Computed values

## strontium aluminum titanium oxide Sr3Al2TiO8 (space group P-3m1)
r2SCAN results
volume per atom: 13.0 Å3/atom

## C6H16O14 (space group P-1), external pressure of 2 GPa
MACE-MPA-0+D3(BJ) (machine-learned potential) results
volume per atom: 7.4 Å3/atom
experiment: C6H16O14 (P-1) at ambient pressure: volume = 7.50 Å³/atom (295 K, diffraction)

## Ba2GaSbAs (space group P21/m)
r²SCAN+rVV10 results
volume per atom: 34.5 Å3/atom

## SbPO4 (space group P21/m)
r²SCAN+rVV10 results
volume per atom: 13.4 Å3/atom

## V4FeCo5Al2 (space group I4/mmm)
r2SCAN results
volume per atom: 11.8 Å3/atom

## HgGe2SnS4 (space group Cmmm)
PET-MAD-S 1.6 (machine-learned potential) results
volume per atom: 21.4 Å3/atom

## lithium thallium scandium bromide LiTl2ScBr6 (space group P21/c)
r²SCAN+rVV10 results
volume per atom: 28.8 Å3/atom

## Ta-Ni-Zn compound Ta2Ni4Zn3 (space group P-3m1)
r2SCAN results
volume per atom: 12.9 Å3/atom

## Cr2Te2Se (space group R-3m)
r²SCAN+rVV10 results
volume per atom: 23.7 Å3/atom

## lithium tantalum oxide Li2TaO3 (space group C2/m), Imm2 atomic arrangement
PBEsol results
volume per atom: 9.1 Å3/atom

## neodymium aluminum silicide NdAlSi2 (space group P-3m1)
MACE-MPA-0 (machine-learned potential) results
volume per atom: 20.7 Å3/atom

## 2H delafossite AgAlO2, +0.75% (11-20) biaxial strain
r²SCAN+D3(BJ) results
volume per atom: 11.0 Å3/atom
experiment: unstrained AgAlO2 (P63/mmc): volume = 11.09 Å³/atom (diffraction)

## Bi5As11O23 (space group P1)
r²SCAN+rVV10 results
volume per atom: 15.5 Å3/atom

## CaSn (space group Cmcm)
r2SCAN results
volume per atom: 30.3 Å3/atom

## Sr-Hg-Sn compound SrHgSn2 (space group Cmcm)
PET-MAD-S 1.6 (machine-learned potential) results
volume per atom: 29.9 Å3/atom

## CaAuZn2Ge (space group I4mm)
r2SCAN results
volume per atom: 19.3 Å3/atom

## barium zirconium niobium selenide BaZrNbSe5 (space group P-1)
r2SCAN results
volume per atom: 29.3 Å3/atom

## LuxBi1−xVO4 (x = 0.35) (space group I41/a), random alloy
r2SCAN results
volume per atom: 12.2 Å3/atom

## Ru2Ga13 (space group P-1)
r2SCAN results
volume per atom: 16.7 Å3/atom

## lithium ytterbium plutonium fluoride Li2YbPuF8 (space group I-4)
r2SCAN results
volume per atom: 12.4 Å3/atom

## Cd5S4Se (space group I4/m), +2% uniaxial strain along [001]
r2SCAN results
volume per atom: 21.1 Å3/atom

## AgCuPS4 (space group I-4), +0.75% (001) biaxial strain
MACE-MPA-0 (machine-learned potential) results
volume per atom: 22.1 Å3/atom

## Ta-Ni-Al compound TaNi2Al5 (space group I4/mmm)
r2SCAN results
volume per atom: 13.7 Å3/atom

## Ti-Ni-Pb compound TiNiPb (space group Cmcm)
PET-OMat-S (machine-learned potential) results
volume per atom: 16.9 Å3/atom